Formula  Space group  Case  Method  Volume [Å³/atom]  measured
CdO  P3m1  -  PBEsol  16  CdO (Fm-3m): volume 12.94 Å³/atom (diffraction)
rock-salt TaC  -  -  rev-vdW-DF2  11  volume 11.04 Å³/atom (diffraction)
Zn₄HgSeTe₄  P1  -  HSE06  29  -
Tb₅Ge₃C  P6₃/mcm  -  r2SCAN  23  -
Na₃CeI₄Br₂  C2  -  r2SCAN+U  38  -
HfFeSn  Cmcm  -  r2SCAN  18  -
CaNiSnGe₂  I4mm  -  SevenNet-l3i5 (machine-learned potential)  21  -
HgTa₂O₆  Imm2  -  MACE-MPA-0 (machine-learned potential)  14  -
GeSi₇  P4̄m2  -  WC  20  -
C₈H₅NO  P2₁/c  -  r2SCAN+rVV10  10  -
SrRhGa₂Al₄  P4/mmm  -  PBEsol  19  -
Zr₆PtSb₂  P6̄2m  -  r2SCAN  22  -
Ta₂O₅  C2/m  at 12 GPa  HSE06  13  Ta2O5 (Pmmm) at ambient pressure: volume 12.73 Å³/atom (diffraction)
C4H5N3O5  P-1  at 2 GPa  r2SCAN+D3(BJ)  9  C4H5N3O5 (P-1) at ambient pressure: volume 9.84 Å³/atom (170 K, diffraction)
NaMgF₃  Pnma  -  r2SCAN0  11  volume 11.17 Å³/atom (125 K, diffraction)
Pd₄In₃Ga  R3  -  r2SCAN  17  -